{"formula": "VAl3", "sg": "I4/mmm", "case": "in the NbAl3 lattice", "xc": "DFT-PBE", "density of states within about 0.2 eV of the Fermi level [states/eV per atom]": 0.235, "mean Fermi velocity [10⁵ m/s]": 2.029}
{"formula": "LiScTe2", "sg": "R-3m", "case": "temperature: 600, bands: hse06, carriers: electrons, doping: 19", "xc": "strained cells' levels (r²SCAN, without spin-orbit coupling)", "electrons' deformation potential [eV]": 2.5}
{"formula": "SrIr4B4", "sg": "P4_2/n", "xc": "DFT-PBE", "density [g/cm³]": 12.58, "energy above competing phases [meV/atom]": -20, "cohesive energy [eV/atom]": 6.68, "states at Fermi level [per eV per atom]": 0.55}
{"formula": "Rh5CdZnIn37", "sg": "P4", "case": "wavelength: 633, thickness: 10", "xc": "r²SCAN, from the optical spectrum", "plasma energy of the free electrons [eV]": 2.92}
{"formula": "BeTiSi", "sg": "P63/mmc", "xc": "DFT-PBEsol", "elastic constant C33 [GPa]": 184.2, "elastic constant C44 [GPa]": 129.2, "Poisson's ratio (Hill average)": 0.195, "longitudinal speed of sound in a polycrystal [km/s]": 8.717, "transverse speed of sound in a polycrystal [km/s]": 5.367, "elastic Debye temperature [K]": 762.0}
{"formula": "Na5AgTe3", "sg": "I-4m2", "xc": "r²SCAN+rVV10", "net moment [μB/atom]": 0.00}
{"formula": "Sr4Se3O", "sg": "Pm-3m", "xc": "DFT-PBEsol", "density [g/cm³]": 4.590, "mean distance to the nearest neighbour [Å]": 3.011, "lattice constant a [Å]": 6.021, "mean distance from O to its 6 nearest neighbours [Å]": 3.011, "mean distance from Se to its 6 nearest neighbours [Å]": 3.011}
{"formula": "NaTaO3", "sg": "R3c", "xc": "DFT-r2SCAN", "volume [Å³/atom]": 11.8, "experiment": "NaTaO3 (Pnma): volume = 12.54 Å³/atom (diffraction)"}